First-principles data

At the r2SCAN level, CeNi2 (Fd-3m) shows a volume of 15.3 Å³/atom. As measured, it has a volume of 15.71 Å³/atom (diffraction).
According to PBEsol, NbRu2 (I4/mmm) has a volume of 14.9 Å³/atom.
At the strained cells' stresses (r2SCAN) level, kesterite copper zinc silicon sulfide (I-4) (temperature: 300, bands: hse06, carriers: holes, doping: 19) shows a longitudinal modulus, as AMSET was given it of 139 GPa.
At the HSE06 level, RbS (Cmce) shows a computed least direct gap of 3.16 eV.